First-principles data

[r2SCAN0] cubic Nb3Sn: E_f = -0.33 eV atom⁻¹ [measured: NbSn0.3333 (alloy, Pm-3n): formation enthalpy = -21.59 kJ/mol, or -0.1678 eV/atom (298 K, Knudsen effusion mass spectrometry at high temperature)]